First-principles data

| Formula | Symmetry | Case | Method | Result | observed |
|---|---|---|---|---|---|
| Co1 Rh5 | #123 | -2% uniaxial strain along [001] | DFT-PBEsol | atomic volume 13.0 Å³ per atom | - |
| cubic CaF₂ (111) deposited on tetragonal ZrSiO₄ (100) | - | - | r²SCAN+rVV10 with HSE06 band edges | VBO (film relative to the substrate) -1.35 eV; CBO (film relative to the substrate) 1.65 eV | - |
| Cd2 Mg2 Se1 Te3 | #5 | - | strained cells' stresses (r²SCAN+rVV10) | longitudinal elastic modulus (AMSET input) 61 GPa | - |
| Al5 Mo1 | #182 | - | DFT-r2SCAN | ρ_a(300 K) 11 uOhm cm; resistivity parallel to c at 300 K 15 uOhm cm | - |
| Cu1 Na2 P1 | #63 | - | DFT-HSE06 | atomic volume 19.8 Å³ per atom | volume = 20.05 Å³/atom (diffraction) |
| O8 Sc2 V3 | #2 | - | r²SCAN+U shifted to the HSE06 gap | static index of refraction (electronic only) 2.37; high-frequency dielectric constant 5.59; index of refraction at 589 nm 3.22; static electronic birefringence 0.430; double refraction for 589 nm light 2.075; lowest photon energy with direct absorption coefficient α_dir ≥ 1 μm⁻¹ 2.02 eV | - |
| Al1 Cu1 Ga1(100) slab | #129 | 22.4 Å film | DFT-r2SCAN | E_vac − E_F 4.57 eV | - |
| Ag1 Pt1 Rh1 | #129 | - | DFT-r2SCAN | DOS(E_F) 0.78 per eV per atom | - |
| Fr2RbF3 | Immm | - | DFT-r2SCAN | electron occupation of the 4p subshell per rubidium atom 6.0; VBM-referenced center of mass of the occupied Rb 4p partial DOS -7.98 eV; electron occupation of the 2p subshell per fluorine atom 5.8; VBM-referenced center of mass of the occupied F 2p partial DOS -0.61 eV | - |
| HgZnSe2 | I-42d | Li on Zn's site, in the growth that favours it most | r²SCAN+rVV10 with HSE06 band edges | E_form at the VBM (q = +1) 0.92 eV; E_form at the VBM (q = 0) 0.80 eV; E_form at the VBM (q = -1) 0.82 eV | - |
| Al1 Ca5 In4 | #123 | - | DFT-r2SCAN | spectral position of the reflectivity minimum 520 nm; reflectivity at the bottom of the spectral dip 50 % | - |
| Pd2 Ti1 Zn1 | #139 | - | DFT-r2SCAN | minimum Pd–Zn interatomic distance 2.71 Å; minimum Ti–Pd interatomic distance 2.71 Å | - |